r²SCAN+U predicts that FeInF6 in P-31c has an electron occupation of the 3d subshell per iron atom of 5.5, a centroid of the occupied Fe 3d PDOS (E_VBM = 0) of -4.83 eV, an electron occupation of the 5s subshell per indium atom of 0.4, a centroid of the occupied In 5s PDOS (E_VBM = 0) of -4.65 eV, an electron occupation of the 5p subshell per indium atom of 0.5 and a centroid of the occupied In 5p PDOS (E_VBM = 0) of -2.89 eV.
r²SCAN gives orthorhombic Ir2La3Pt2Si4 in Immm, orthorhombic a CIE L* of 70, a CIE a* of 5, a CIE 1976 b* coordinate of 3 and a CIELAB chroma C* of 6.
r²SCAN gives rhombohedral C3Hf4P in R-3m, rhombohedral (remark: metallic, and in good metals electrons carry most of the heat) a B/G ratio of 1.32, a speed of longitudinal sound waves of 6.04 km s⁻¹, a transverse sound velocity of 3.71 km s⁻¹, a mean sound velocity vm of 4.09 km s⁻¹, a Debye temperature TD of 509 K and a minimum lattice thermal conductivity of 1.3 W m⁻¹ K⁻¹.
r²SCAN+rVV10 gives KSrP in Pnma a hole effective mass along b of 1.4 m0, an effective hole mass along the crystallographic c axis of 3.3 m0 and a m*h,a of 7.7 m0.
r²SCAN predicts that La2Rh3Ge5 in Ibam (remark: metallic, and in good metals electrons carry most of the heat) has a B/G ratio of 2.30, a speed of longitudinal sound waves of 4.87 km s⁻¹, a transverse sound velocity of 2.55 km s⁻¹, a mean sound velocity vm of 2.86 km s⁻¹, a Debye temperature TD of 320 K and a minimum lattice thermal conductivity of 0.78 W m⁻¹ K⁻¹.
r²SCAN predicts that a (110)-oriented orthorhombic AsBiSe surface in Pnma, orthorhombic (7.0 Å thin film) has a VBM depth below vacuum of 4.82 eV.
r²SCAN+SOC predicts that electron carriers in low-temperature argyrodite AsILi6S5 has a S (600 K, doping 1e+18 cm⁻³) of -447 uV/K and a S (600 K, doping 1e+19 cm⁻³) of -254 uV/K.
HSE06+SOC gives valence-band holes in orthorhombic Cs2LiS4V in Fddd, orthorhombic a S (300 K, doping 1e+18 cm⁻³) of 639 uV/K, a S (300 K, doping 1e+19 cm⁻³) of 441 uV/K, a S (300 K, doping 1e+20 cm⁻³) of 247 uV/K and a S (300 K, doping 1e+21 cm⁻³) of 79 uV/K.
r²SCAN+rVV10 predicts that trigonal HfS6SrU in P-31c, trigonal has a ΔEf of -1.71 eV per atom.
r²SCAN+rVV10 predicts that the 2D heterostructure PbO/HfS2 (remark: unreliable, as it has next to no gap) has an interface binding energy of 12.8 meV/Å², a van der Waals gap of 3.47 Å and an interface dipole energy of -0.452 eV.
r²SCAN shifted to the HSE06 gap gives tetragonal O5Pd2Y2 in P42/m, tetragonal a direct-transition absorption onset at α = 1 × 10⁴ cm⁻¹ of 3.24 eV, a computed absorption threshold measured from the band-gap energy of 0.25 eV, a direct-transition absorption onset at α = 10 × 10⁴ cm⁻¹ of 3.54 eV, a direct-transition absorption coefficient α(589 nm) of 0.00 per μm and an ideal solar cell efficiency for a 0.5 μm thick absorber with direct absorption only of 2.4 %.
HSE06 gives Zr2AlSb3 in P-4m2 a computed band gap of 0.00 eV.
r²SCAN gives monoclinic KS4SiY in P21, monoclinic a net magnetic moment μ of 0.00 μB/atom.
HSE06 gives interstitial Au in amorphous Si2N2O (remark: this method missed its lab check in oxides; a learned potential made the glass) a standard deviation of the vertical +1 → 0 trap level above the valence band edge, taken over sites of 0.60 eV, a standard deviation of the vertical 0 → +1 trap level above the valence band edge, taken over sites of 0.25 eV, a standard deviation of the vertical 0 → -1 trap level above the valence band edge, taken over sites of 0.39 eV and a standard deviation of the vertical -1 → 0 trap level above the valence band edge, taken over sites of 0.51 eV.
r²SCAN predicts that orthorhombic Al9Co4Ti11 in Cmmm, orthorhombic has a (ρλ)_max (worst transport axis) of 44.8 ×10⁻¹⁶ Ω m².
PBEsol predicts that monoclinic Ga2Hf6Lu4N5 in C2/m, monoclinic has a theoretical density of 12.33 g/cm^3, a decomposition energy (negative if stable) of 28 meV per atom and a DOS at EF of 0.40 per eV per atom.
r²SCAN predicts that orthorhombic Al2Si3Sr3 in Cmcm, orthorhombic has an electron occupation of the 3p subshell per aluminum atom of 2.6, a normalized first moment of the occupied Al 3p projected density of states about EF of -2.84 eV, an electron occupation of the 3p subshell per silicon atom of 3.5 and a normalized first moment of the occupied Si 3p projected density of states about EF of -2.73 eV.
r²SCAN+rVV10 predicts that monoclinic GeSnTe2 in Pm, monoclinic (T/K = 300) has a cubic anharmonic force as a percentage of the harmonic force at classical thermal displacements of 24, a four-phonon scattering as a percentage of all scattering of heat-carrying phonons of 13 and a coherences' conductivity κC as a percentage of total lattice thermal conductivity of 4.
r²SCAN+rVV10 gives orthorhombic Na8Sb2Se in Immm, orthorhombic a m*h,a of 0.30 m0, a hole effective mass along b of 1.6 m0 and an effective hole mass along the crystallographic c axis of 7.6 m0.
HSE06 predicts that K3LaBi2O6 in P-3m1 has a computed band gap of 4.18 eV.
r²SCAN gives ScGe2TaO8 in I-4m2 a lowest optical-branch frequency at the BZ center (negative for an imaginary mode) of 110.1 cm⁻¹, a lattice thermal conductivity at 300 K, averaged over x, y and z of 9.056 W m⁻¹ K⁻¹, a κ_lat ⊥ c at 300 K of 8.602 W m⁻¹ K⁻¹, a κL along the c axis at 300 K of 9.962 W m⁻¹ K⁻¹ and a direction-averaged lattice contribution to the thermal conductivity at 300 K with every element isotopically pure of 9.103 W m⁻¹ K⁻¹.
r²SCAN+U shifted to the HSE06 gap gives FrCoVF6 in C2/m a refractive index in the long-wavelength limit of 1.54, an optical dielectric constant of 2.38, a 589 nm refractive index of 1.56, a birefringence in the long-wavelength limit of 0.029, a birefringence value (Δn) at λ = 589 nm of 0.030 and an Abbe value of 59.
r²SCAN+rVV10 gives Th3P4-type La3Te4 a shear modulus of 25.2 GPa, an elastic modulus (E) of 65.8 GPa, a Poisson's ratio of 0.31, a theoretical density of 6.84 g/cm^3, an incompressibility K of 57.2 GPa and a universal anisotropy factor AU of 0.12. Experiment gives it a bulk modulus of 50 GPa (experimental value quoted in Table 1).
r²SCAN predicts that monoclinic CsH2NO3S in P21/c, monoclinic has a hole effective mass along b of 6.2 m0 and a mh at 2° to [001] of 7.2 m0.